First-principles data

beta-silicon nitride(0001) surface, 5.9 Å slab by GGA-PBE => γ$_{surf}$ 2.57 J m-2 [experimental value: Si3N4 (phase not stated): mean surface energy = 1.8 J/m² (clean powder surface)]
V$_2$TaNbO$_8$ [P$\bar{4}$m2], 2:2 superlattice by GGA-PBEsol => ρ$_{calc}$ 5.804 g cm⁻³, average nearest-neighbor distance 1.972 Å, lattice parameter a 3.866 Å, unit cell dimension c 19.29 Å, average nearest-neighbor distance around Nb (CN = 6) 1.981 Å, average nearest-neighbor distance around Ta (CN = 6) 1.977 Å
PtGa$_2$Cl$_6$ [Fm$\bar{3}$m] by HSE06 hybrid DFT => calculated band gap 2.50 eV
stishovite (SiO2) [P42/mnm], +1% uniaxial strain along [100] by GGA-PBEsol => isotropic aggregate V$_P$ 11.58 km s⁻¹, transverse elastic wave velocity in the polycrystal 7.064 km s⁻¹, Debye temperature from elastic constants 1169 K [experimental value: unstrained SiO2 (P42/mnm): Debye temperature = 1183 K (single crystal, from elastic constants, mean sound speed from measured single-crystal elastic constants); unstrained SiO2 (stishovite, P42/mnm): longitudinal speed of sound = 11.771 km/s (single crystal, 298 K, Hill average from single-crystal constants, Brillouin scattering), transverse speed of sound = 7.16 km/s (300 K)]
La2Ni2Sn [Immm] by GGA-PBEsol => ρ(300 K) for 8 nm × 8 nm wire 70.1 μΩ-cm
LuNi$_2$As$_2$ [I4/mmm] by r2SCAN meta-GGA => ΔH$_f$ -0.72 eV atom⁻¹
InCu$_7$O$_4$ [R$\bar{3}$m] by GGA-PBE (remark: doubtful: the gap is so narrow that the bands may be inverted) => electron effective mass m* 0.16 m₀
LiNbO3-type ZnTiO3 [R3c] by r2SCAN+rVV10 => cell volume per atom 10.2 Å3/atom
magnesium hydroxide [Cmc2$_1$] by r2SCAN+rVV10 => cell volume per atom 7.6 Å3/atom [experimental value: Mg(OH)2 (P-3m1): volume = 8.20 Å³/atom (diffraction)]
La$_2$AlSi$_2$ [Cmcm] by r2SCAN meta-GGA (remark: the magnetic order is undecided) => magnetic moment 0.12 μ_B/atom
Sm$_2$ThAlC [P4/mmm] by r2SCAN meta-GGA => ρ$_{calc}$ 7.47 g cm⁻³, energy above the convex hull of competing phases 11 meV/atom, density of states at the Fermi level 0.43 per eV per atom
Ca$_2$PdH$_5$ [Immm] by r2SCAN+rVV10 => magnetic moment 0.00 μ_B/atom